Formula; Symmetry; Case; Theory; Volume per atom [Å³ per atom]; experiment
LiYMo2O8; I-4; -; r2SCAN meta-GGA; 12.2; LiYMo2O8 (P-1): volume 13.00 Å³/atom (diffraction)
CaHg3Ti4O12; R3; -; r2SCANh; 11.3; -
W2Re2CN; P-6m2; -; DFT (PBEsol); 11.7; -
Sb4Te3; R-3m; -; DFT-LDA; 30.3; volume 31.50 Å³/atom (293 K, diffraction)
CeAgCl6; C2/m; -; r2SCAN+rVV10; 28.4; -
Hg3ZnSe4; R3m; biaxial ε∥ = -1%, (11-20) plane; r2SCAN meta-GGA; 27.5; -
Tl6UO12; R-3; -; r2SCAN meta-GGA; 14.2; -
InGa3P4; Pm; at 1.5 GPa; HSE06 hybrid DFT; 21.3; -
Si2CGe; Pmm2; [010] axis strained uniaxially by -2.25%; DFT (PBEsol); 15.3; -
LaAgOSe; P4/nmm; [001] axis strained uniaxially by +1%; MACE-MPA-0 (machine-learned potential); 20.2; -
Fe3Ir; P63/mmc; -; r2SCAN meta-GGA; 12.6; -
La4CuO7; C2/m; [100] axis strained uniaxially by -0.8%; MACE-MPA-0 (machine-learned potential); 15.4; -